Calculations on Sc3Ag4 in I4/mmm with DFT-r2SCAN (remark: metallic, and in good metals electrons carry most of the heat) yield a bulk-to-shear modulus ratio of 2.15, a longitudinal speed of sound of 4.54 km/s, a vt of 2.44 km/s, an average acoustic velocity of 2.72 km/s, a characteristic Debye temperature Θ of 301 K and a minimum lattice thermal conductivity of 0.72 W/mK.
Calculations on K2NaGaO3 in Cmme with DFT-r2SCAN yield a dE_g/dP of 86.4 meV/GPa, a computed slope of Eg versus the natural logarithm of volume of -5.38 eV, a computed volume deformation potential of the minimum direct band gap of -5.20 eV and a bulk modulus of elasticity of 62.2 GPa.
Calculations on SnBiAs2 in R3m with r2SCAN+rVV10 yield a L* value of 80, a CIELAB a* of 0.00, a CIELAB b* of -4 and a C* of 4.
With PBEsol+DMFT at 600 K, paramagnetic, we obtain for Li4ZrNbTe2O12 in P1 a ratio of the DMFT effective mass to the band mass of 1.02, a Sommerfeld coefficient γ per formula unit from DMFT of 6.7 mJ/(mol K²), an instantaneous local moment (DFT+DMFT) of 1.387 Bohr magnetons, a long-time μ_loc (DMFT) of 0.01 Bohr magnetons and an Eg (DMFT, paramagnetic) of 0.0 eV.
With DFT-HSE06, we obtain for Mg6SeS5 in C2/m a computed energy band gap of 3.53 eV.
Calculations on ZrZnIn in Cmmm with DFT-r2SCAN yield a ρλ along the worst axis of 29.5 ×10⁻¹⁶ Ω m².
With DFT-r2SCAN, we obtain for CsPbBrF2 in Cmcm a formation energy relative to the convex hull of 25 meV atom⁻¹, a cohesive energy of 3.64 eV atom⁻¹, a crystal density of 5.52 g/cm3 and a ΔEf with SOC of -2.252 eV atom⁻¹.
Calculations on Cm InGa3N4(010) [wurtzite (11-20)] on I4/mmm Ba2ZrS4(001) with r2SCAN+rVV10 yield a work of separation per unit area of 0.786 J/m², a shortest interatomic distance across the interface of 2.46 angstrom and an interfacial dipole of 1.27 eV.
With r2SCAN with spin–orbit coupling, we obtain for Sr3Bi2 in R-3 (remark: The undoped crystal's own electrons and holes change the coefficient by 10 μV/K or more up to 10¹⁸ per cm³ at 300 K, up to 10¹⁹ at 600 K and up to 10¹⁹ at 900 K, and the second set's often at heavier doping and lower temperature too. Those values hang on the gap, and on giving electrons and holes the same relaxation time. r2SCAN usually makes a gap too narrow. HSE06 gives these bands a gap of 0.25 eV) an intrinsic Seebeck coefficient at 300 K with DOS scattering of 11 μV K⁻¹, an intrinsic Seebeck coefficient at 600 K with DOS scattering of 56 μV K⁻¹ and an intrinsic Seebeck coefficient at 900 K with DOS scattering of 85 μV K⁻¹.
Calculations on BiGa2S4 in P4/nnc with DD-RSH-CAM with spin-orbit coupling yield a computed energy band gap of 2.81 eV.
Calculations on TiPt5 in Cmmm with DFT-r2SCAN yield a heat of formation of -0.66 eV atom⁻¹.
Calculations on silicon phosphide in C2/m (+3% uniaxial strain along [010], other dimensions held) with LC-ωPBE yield a computed Eg (direct) of 5.755 eV. Experiment gives unstrained SiP (Cmc21) a band gap of 1.71 eV.
With DFT-r2SCAN, we obtain for AgScSe2 in P-3m1 a √⟨u²⟩ per Cartesian component for Ag at 0 K of 0.056 angstrom, a √⟨u²⟩ per Cartesian component for Sc at 0 K of 0.049 angstrom and a √⟨u²⟩ per Cartesian component for Se at 0 K of 0.043 angstrom.
With DFT-r2SCAN, we obtain for La3Pd8Zn3 in C2/m a spectral width of the hyperbolic regime of 0.00 eV and an avg. Im ε_inter for λ from 800 to 2500 nm of 35.
With r2SCAN+rVV10, we obtain for La3PS2 in Immm a ρλ along the worst axis of 17.7 ×10⁻¹⁶ Ω m².
With DFT-r2SCAN, we obtain for CaAl2Si2O8 in P-1 an elastic stiffness constant C24 of 4.0 GPa, an elastic stiffness constant C25 of 7.1 GPa, an elastic stiffness constant C26 of 6.7 GPa, an elastic stiffness constant C34 of -7.6 GPa, an elastic stiffness constant C35 of 17.4 GPa and an elastic stiffness constant C36 of -6.6 GPa.
Calculations on La2RhAu in Amm2 with DFT-r2SCAN yield an average Bader volume of La of 23.0 Å^3, an average Bader volume of Rh of 27.2 Å^3 and an average Bader volume of Au of 29.7 Å^3.
Calculations on C11H19Cl2FeN2PS in P-1 with r2SCAN+rVV10 yield an electron density-of-states effective mass of 11 m_e, a CB effective density of states at 300 K of 8.8e+20 per cm³, an energy distance to the next-lowest conduction band with the same spin orientation of 0.02 eV, an opposite-spin CB edge relative to the overall CB minimum of 0.63 eV, a density of states effective mass of holes of 16 m_e and a 300 K effective density of valence-band states NV of 1.6e+21 per cm³.
Calculations on FrNaBr2 in P4/nmm with DFT-HSE06 yield a computed energy band gap of 5.10 eV.
With DFT-r2SCAN, we obtain for Ge2Si in P-3m1 a lattice parameter a of 3.953 angstrom, a lattice parameter c of 9.677 angstrom, a crystal density of 4.396 g/cm3 and a nearest-neighbor distance averaged over all atoms of 2.412 angstrom.
With DFT-r2SCAN, we obtain for NbSi3CGe3 in Pmm2 a min. optical phonon freq. at Γ (imag. as negative) of 52.89 cm⁻¹.
With r2SCAN+rVV10, we obtain for Y3ZnTe2 in Immm a Fermi-level DOS projected onto Y 4d orbitals (per eV per Y atom) of 0.70, a Fermi-level DOS projected onto Zn 3d orbitals (per eV per Zn atom) of 0.012, a Fermi-level DOS projected onto Te 5s orbitals (per eV per Te atom) of 0.006 and a Fermi-level DOS projected onto Te 5p orbitals (per eV per Te atom) of 0.082.
Calculations on I4/m Ba2CaWO6(110) on Pm-3m PbTiO3(100) with r2SCAN+rVV10 yield a work of separation per unit area of 1.49 J/m², a shortest interatomic distance across the interface of 1.96 angstrom and an interfacial dipole of -0.78 eV.
Calculations on CoInTeO6 in P312 with r2SCAN+U yield an αe of 1.09, an electron polaron binding energy of 65 meV, a conduction-band polaron mass of 0.41 m_e, a Fröhlich α (holes) of 3.21, a polaronic binding energy of a hole of 200 meV and a hole effective mass including the polaron correction of 6.5 m_e.